## wurtzite ZnSe
DFT (PBEsol) results
theoretical E_gap: 1.28 eV
experimental value: band gap 2.8 eV (wurtzite, 300 K, direct)

## Mn2ZnO4 in I41/a
HSEsol results
remark: not the ground state
theoretical E_gap: 2.38 eV
experimental value: Mn2ZnO4 (spinel, I41/amd): band gap 1.7 eV (p-type)

## TlSbO3 in P-31c, no. 163
HSE06 hybrid DFT results
theoretical E_gap: 3.24 eV

## Ti2NbRu3 in P4/mmm, no. 123
vdW-DF-cx results
theoretical E_gap: 0.00 eV

## KAcTc2O6 in P4/mmm, no. 123
r2SCAN+rVV10 results
theoretical E_gap: 1.44 eV

## cubic BP, at p = 12 GPa
HSE06 hybrid DFT results
theoretical E_gap: 1.91 eV
experimental value: BP (F-43m) at ambient pressure: band gap 2.0 eV (298 K)

## Ca2N in R-3m, no. 166, (10-11) face, 9.1-Å-thick slab
r2SCAN meta-GGA results
theoretical E_gap: 0.00 eV

## PbF4 in I4/mmm, no. 139
G0W0 with spin-orbit coupling results
theoretical E_gap: 5.02 eV

## zinc-blende ZnS in F-43m, no. 216, +1% strain applied along the [111] axis
GW (G0W0@PBE) results
theoretical E_gap: 3.31 eV
experimental value: unstrained ZnS (cubic, F-43m): band gap 3.68 eV (298 K)

## TiTaCN in P3m1, no. 156
r2SCAN meta-GGA results
theoretical E_gap: 0.00 eV

## Ba2OIF in Cmme, no. 67
HSE06 hybrid DFT results
theoretical E_gap: 4.73 eV

## PbV2O6 in P-3, no. 147
HSE06 hybrid DFT results
theoretical E_gap: 2.71 eV
experimental value: PbV2O6 (Pnma): band gap 2.6 eV